| Formula | Symmetry | Case | measured | Method | Remark | Result |
|---|---|---|---|---|---|---|
| AgGaP2Se6 | Pbca, orthorhombic | - | - | r2SCAN+rVV10 | - | mean Ag Bader volume 21.2 Å³; mean Ga Bader volume 14.2 Å³; mean P Bader volume 15.0 Å³; mean Se Bader volume 31.9 Å³ |
| C5H4N2O3S2 | P-1, triclinic | - | volume = 11.38 Å³/atom (293 K, diffraction) | HSE06+D3(BJ) | - | V/N 11.0 Å3/atom |
| SrLa2Pd | Cmcm | - | - | DFT (r2SCAN) | - | magnitude of CQ(La) 31.4 MHz; position of the highest-frequency peak in the lanthanum NQR spectrum 6.39 MHz; electric field gradient Vzz at Pd 10.9 ×10²¹ V/m²; asymmetry parameter η of the Pd EFG tensor 0.74; magnitude of CQ(Pd) 173 MHz; position of the highest-frequency peak in the palladium NQR spectrum 47.8 MHz |
| In2S3 | I41md | - | In2S3 (I41/amd): formation enthalpy = -85 kcal/mol (298 K) | r2SCAN+rVV10 | - | formation enthalpy -0.66 eV/atom |
| amorphous O0.6667Zr0.1667Si0.1667 | - | holes trapped by the film itself | - | hybrid DFT (HSE06) | this method missed its lab check; a learned potential made the glass; only 2 of 6 sites gave a value | σ of the vertical level E − EV over sites, q = +2 → +1 0.09 eV |
| clinopyroxene NaGe2VO6 | - | - | - | r2SCAN+U | - | effective mass mn* for electrons 3° away from [10−1] 12 m₀; electron effective mass at 22° from the normal to the ab plane 18 m₀; electron effective mass along [010] 22 m₀ |
| RbDyS2 | R-3m, rhombohedral | magnesium-on-dysprosium substitution | - | r2SCAN+rVV10 with HSE06 band edges | 4f levels left out | (0/−) level relative to the valence band maximum 0.62 eV; (0/−) level's depth below the conduction band minimum 2.57 eV |
| osmium digermanide (OsGe2) | C2/m, monoclinic | - | - | HSE06+D3 | - | formation enthalpy -0.24 eV/atom |